Simulation summary

Within r2SCAN+rVV10, ordered CrSe1.5S0.5 (P3m1) (for T = 600 K) is found to have a median phonon mean free path for heat conduction of 49 nm, a median group velocity of heat-carrying phonons of 2.8 km/s and a median lifetime of heat-carrying phonons of 14 ps.

Within r2SCAN, Co2Sb3 (R-3c) is found to have a volume per atom of 19.1 Å³ per atom.

Within r2SCAN with HSE06 band edges, a Ti atom occupying an Al lattice site in Al2(CN2)3 (R-3c) is found to have an emission linewidth at room temperature for hole capture by the 0 charge state of 0.63 eV.

wolframite-type FeWO4 (ε_biax = +0.75% in the (001) plane) was studied in HSE06, where its maximum spin magnetic moment on a single atom equals 3.677 μB. In experiments on unstrained FeWO4 (P2/c), the ordered moment is 4.75 μB (for Fe, 30 K, neutron powder diffraction).

Within PBEsol+SOC, Fe3PbSb2 (P-6m2) is found to have an electronic density of states near the Fermi level (within about 0.2 eV) of 0.892 states/eV per atom, a maximum spin magnetic moment on a single atom of 2.453 μB and a largest magnitude of the atomic orbital moment μL of 0.087 μB.

Hf2Pt2Co2ZnGa (P-4m2) (ε_[110] = +2.25%, uniaxial) was studied in PBEsol+DMFT, where its largest persistent d-electron local moment in the paramagnet equals 0.864 μB, its largest instantaneous d-shell magnetic moment equals 1.546 μB and its quasiparticle mass renormalisation equals 2.616.

PbBi3 (R-3m) was studied in r2SCAN+rVV10, where its shear modulus equals 10 GPa and its elastic modulus (E) equals 28 GPa.

Na3CeSc2S6 (C2/m) was studied in r2SCAN, where its magnetic polarization J equals 0.045 T.

Within GLLB-SC, CsRbK2Sr4Bi4 (I4mm) (+0.8% biaxial strain in the (001) plane) is found to have an electron effective mass m* of 0.21 m₀.

Within r2SCAN, ZrPt2Cu (P4/mmm) is found to have an ε1 at 633 nm of 17 and an imaginary dielectric function ε2(633 nm) of 23.

C8H7BrSe2 (P-1) was studied in rVV10, where its electron effective mass m* equals 2.29 m₀.

Within r2SCAN + spin-orbit coupling, CrFe5Pt6 (Cmmm) is found to have a magnetization due to electron spin of 1.00 T.

Within r2SCAN+rVV10, Cs2Nd2PaS6 (C2/m) is found to have an effective valence band density of states (300 K) of 6.3e+20 cm⁻³, an E(VB) − E(VB−1) in the spin channel of the valence-band maximum of 2.22 eV and an energy spacing ΔE between the α- and β-spin valence-band tops of 2.29 eV.

URh2Si2 (I4/mmm) was studied in r2SCAN, where its U-projected spin moment magnitude from a calculation with spin-orbit coupling equals 2.11 μB.

Within r2SCAN+U, CuMg14ZnO16 (Pmmm) is found to have an energy above hull (E_hull) of 16 meV per atom and a mass density of 4.03 g/cm³.

Within r2SCAN+rVV10, Y8C3O (R-3m) is found to have a worst-axis ρ0λ of 67.3 ×10⁻¹⁶ Ω m².

Within r2SCAN+D3(BJ), C4N6 (Cmce) (at 6 GPa) is found to have a min. optical phonon freq. at Γ (imag. as negative) of 93.36 cm-1.

Within r2SCAN, BaZnAm2S5 (I4/mcm) is found to have an intraband plasma frequency of 0.75 eV, an RMS Fermi velocity of 0.93 ×10⁵ m/s, a ρ0 × λ of 88.6 ×10⁻¹⁶ Ω m², a minimum plasma frequency of 0.68 eV, a ħω_p (max) of 0.87 eV and a ρλ product along the best axis of 64.8 ×10⁻¹⁶ Ω m².

C12H17ClN4O (P-1) was studied in r2SCAN+rVV10, where its electron effective mass m* equals 26.00 m₀.

Within HSE06, Fe12O13 (P1) is found to have an ε∞ of 5.38, an index of refraction of 2.32, a linear birefringence of 0.106, a sub-bandgap reflectance of 0.158 and an electronic polarizability of 36.9 Å³ per formula unit.

Ca2Pt3In (R-3m) was studied in r2SCAN, where its formation energy per atom equals -0.95 eV/atom.

Within r2SCAN, La2FeRuAs2O2 (P-4m2) is found to have a formation energy per atom of -2.01 eV/atom.

Within r2SCAN, Na2Ge3P3 (C2/m) is found to have a Na RMS displacement per axis at 298 K of 0.174 Å, a Ge RMS displacement per axis at 298 K of 0.105 Å and a P RMS displacement per axis at 298 K of 0.106 Å.

Pb4CoCuAg2N2 (I4/mmm) was studied in PBEsol, where its min. optical phonon freq. at Γ (imag. as negative) equals -32.50 cm-1.